HSE06 + spin-orbit coupling gives black P an intrinsic Scc(300 K) of 57 μV K⁻¹, an intrinsic Scc(600 K) of 37 μV K⁻¹ and an intrinsic Scc(900 K) of 14 μV K⁻¹. r²SCAN+SOC predicts that the (110) surface of orthorhombic PtGe (6.2-Å-thick slab) has a theoretical VBM–CBM gap of 0.00 eV. In the lab, bulk PtGe (Pnma) shows a band gap of 0 eV (a metal, no gap). r2SCAN gives Ba2PdGaAl6 (R-3m) a magnitude of the Pd quadrupole coupling constant of 5.15 MHz, a highest NQR transition frequency for Pd of 1.53 MHz, a Vzz(Ga) of -1.07 ×10²¹ V/m², a ηQ(Ga) of 0.06, a magnitude of the Ga quadrupole coupling constant of 4.44 MHz and a highest NQR transition frequency for Ga of 2.22 MHz. MACE-MPA-0 (machine-learned potential) gives Cu2GaZn3 (P-4m2, #115) a lowest zone-center optical phonon frequency (negative if imaginary) of 76.09 cm^-1. r2SCAN predicts that Rh5Zn (C2/m, #12) has an unscreened intraband plasma energy of 4.70 eV, a minimum unscreened plasma energy over polarizations of 4.17 eV, a ħω of the lowest plasmon of 23.58 eV, a −Re(ε)/Im(ε) at a wavelength of 633 nm of 1.0, a percentage of solar radiation absorbed by an opaque slab of 21 % and a visible transmittance T_vis at a film thickness of 10 nm of 15 %. r²SCAN+rVV10 gives cubic barium fluoride (111)/monoclinic Bi2Se3O10 (110) an ideal work of separation (W_sep) of 0.415 J m-2, a closest atomic contact across the interface of 2.19 angstrom and a dipole potential step across the interface of -0.464 eV. PBEsol + spin-orbit coupling predicts that Y4ZnTe3 (Cmmm) has a plasma energy ħω_p of 2.5 eV, a root-mean-square Fermi velocity of 0.42 ×10⁶ m/s, an Allen–Dynes logarithmically averaged phonon energy of 12 meV, a coupling-weighted RMS phonon energy of 14 meV, a λ⟨ω²⟩ of 45 meV² and a λ-weighted median phonon energy of 13 meV. r2SCAN predicts that SrRu2AsP (I4mm, #107) has a volume-normalized absorption cross section of a small nanosphere in water (400–700 nm) of 17 μm²/μm³ and a volume-normalized absorption cross section of a small nanosphere in water (700–1350 nm) of 6.6 μm²/μm³.